First-principles data

r2SCAN gives SrCu$_3$Zn in Imma, no. 74 a bulk modulus B$_0$ of 65 GPa. r2SCAN gives Ag$_5$Au$_6$Ge in Immm, no. 71 a bulk modulus B$_0$ of 122 GPa. r2SCAN gives Ba$_2$Cu$_3$O$_4$F$_2$ in I4/mmm, no. 139 a bulk modulus B$_0$ of 69 GPa. r2SCAN predicts that Sr2ZrTaO6 in Fm-3m (on the lattice of Ba2ZrTaO6) has a bulk modulus B$_0$ of 149 GPa. r2SCAN gives HgCo(SeCN)$_4$ in I-4, no. 82 a bulk modulus B$_0$ of 10 GPa. r2SCAN predicts that Y4Ni3Ir in Pmm2 has a bulk modulus B$_0$ of 88 GPa. r2SCAN gives Ti$_4$CP$_2$ in Pbam, no. 55 a bulk modulus B$_0$ of 158 GPa. r2SCAN predicts that Y$_2$IrPt$_3$Si$_4$ in P-4m2, no. 115 has a bulk modulus B$_0$ of 178 GPa. r2SCAN predicts that NiRu2Ga3 in Cmmm has a bulk modulus B$_0$ of 206 GPa. PBEsol gives B$_2$Al$_4$P$_3$As$_3$ in P3m1, no. 156 a bulk modulus B$_0$ of 89 GPa. r2SCAN gives Sc4CuIn3 in P4/mmm a bulk modulus B$_0$ of 77 GPa. r2SCAN gives Y8CO4N3 in R-3m a bulk modulus B$_0$ of 158 GPa. r²SCAN+rVV10 gives C$_2$H$_3$KN$_8$O$_2$ in P-1, no. 2 a bulk modulus B$_0$ of 26 GPa. MACE-MPA-0 (machine-learned potential) predicts that BaAu$_2$AgZn$_2$ in P-3m1, no. 164 has a bulk modulus B$_0$ of 49 GPa. r²SCAN+rVV10 gives LiBeP in P63mc a bulk modulus B$_0$ of 84 GPa. r2SCAN gives Sc$_3$MgCu$_2$ in P4/mmm, no. 123 a bulk modulus B$_0$ of 71 GPa. optB86b-vdW predicts that CoSb$_3$ skutterudite has a bulk modulus B$_0$ of 89 GPa. Experimentally, it has a bulk modulus of 84 GPa (skutterudite). SevenNet-l3i5 (machine-learned potential) gives Nb$_7$Ir in R-3m, no. 166 a bulk modulus B$_0$ of 201 GPa. r²SCAN+D4 predicts that pyrochlore Y$_2$Ti$_2$O$_7$ has a bulk modulus B$_0$ of 206 GPa. When it is measured, the bulk modulus is 170.7 GPa (single crystal, resonant ultrasound spectroscopy). MACE-MPA-0 (machine-learned potential) predicts that AuCd$_2$SnBi in P3m1, no. 156 has a bulk modulus B$_0$ of 43 GPa. r2SCAN predicts that CaPd$_2$Ge in Cmcm, no. 63 has a bulk modulus B$_0$ of 74 GPa. r2SCAN predicts that Pr3Al4Si6 in P-3m1 has a bulk modulus B$_0$ of 81 GPa. PBE+D3, Reuss's bound, as under hydrostatic pressure gives 1T-TiSe$_2$ a bulk modulus B$_0$ of 41 GPa. r2SCAN gives BeGeSi$_{29}$N$_{40}$ in P1, no. 1 a bulk modulus B$_0$ of 245 GPa.